Calculated properties

HSE06 gives F$_\text{O}$ in amorphous Hf$_{16.67}$Si$_{16.67}$O$_{66.67}$ (averaged over sites, E$_F$ = E$_{VBM}$, relative to F$_2$ and O$_2$ molecules) (remark: this method failed its lab check; a learned potential made the glass) a formation energy (charge +1) of -3.56 eV, a formation energy (charge 0) of 1.51 eV and a formation energy (charge -1) of 6.05 eV.
r2SCAN gives LaIrSn2 in Cmcm an absorption of a small sphere in water (400 to 700 nm) of 17 μm²/μm³ and an absorption of a small sphere in water (700 to 1350 nm) of 8.3 μm²/μm³.
r²SCAN+rVV10 gives C12H16N2O3 in P-1 a formation energy of -0.21 eV/atom.
r2SCAN predicts that tetragonal Y$_2$Rh$_4$ZnGe$_3$ (yttrium rhodium zinc germanide) in P-4m2 has an absorption of a small sphere in water (400 to 700 nm) of 20 μm²/μm³ and an absorption of a small sphere in water (700 to 1350 nm) of 5.9 μm²/μm³.
r²SCAN+U gives CsFeF4 in P4/nmm an energy above hull of 0.0 meV/atom and a density of 4.40 g/cm³.
r²SCAN+rVV10 predicts that amorphous Si$_{76}$N$_{24}$ (2.615 g/cc) (remark: a learned potential made the glass) has a harmonic heat capacity (500 K) of 0.871 J/(g K) and a harmonic heat capacity (600 K) of 0.908 J/(g K).
r²SCAN+rVV10 predicts that fcc Co(111) with a Zr(0001) overlayer has a work of separation of 4.54 J/m², a shortest distance across of 2.48 Å and a contact potential of -0.83 eV.
r²SCAN+U predicts that trigonal Ba$_3$Bi$_2$FeO$_9$ (barium bismuth iron oxide) in P-3m1 has a log moment slope with log volume of 0.07 and a hydrostatic bulk modulus of 133 GPa.
r2SCAN gives the (111) facet of cubic Hf$_4$N (hafnium nitride) in Pm-3m (outermost layer a half-occupied layer of N, subsurface 4 Hf) a work function of 4.33 eV.
r2SCAN predicts that monoclinic IrPt$_2$B$_2$ (iridium platinum boride) in C2/m has a plasma frequency of 4.63 eV, a rms Fermi velocity of 5.98 ×10⁵ m/s, a resistivity times mean free path of 14.2 ×10⁻¹⁶ Ω m², a lowest plasma frequency of 3.81 eV, a highest plasma frequency of 5.08 eV and a resistivity times mean free path along best axis of 12.1 ×10⁻¹⁶ Ω m².
r²SCAN+SOC gives neutral v$_\text{S}$ (site 2 of 4) in rhombohedral CdS (cadmium sulfide) in R3m (32-atom simulation cell, Cd-rich chemical potentials) (remark: doubtful: it includes the strain energy of another functional's geometry) a formation energy of 1.50 eV.
r²SCAN+rVV10 predicts that rhombohedral InGaSeS$_2$ in R3m has a volume of 23.1 Å³/atom.
r2SCAN predicts that CuAu3GaAl in P21/m has a states at Fermi level with spin-orbit coupling of 0.25 per eV per atom.
r²SCAN+rVV10 predicts that orthorhombic BaPaS$_3$ (barium protactinium sulfide) in Pnma has a sizes of spin moments (with spin-orbit coupling, Pa) of 0.85 μB.
r2SCAN gives orthorhombic LiBaYTe$_3$ (lithium barium yttrium telluride) in Cmcm a calculated band gap of 1.31 eV.
an estimate of Ce³⁺'s light (PBEsol ΔSCF and a learned potential's force constants) gives Gd3O(CO3)3(OH) in R32 (remark: in a strongly distorted host) an estimated Stokes shift of Ce³⁺ of 0.31 eV and an estimated width of each of Ce³⁺'s two emission bands at 300 K of 235 meV.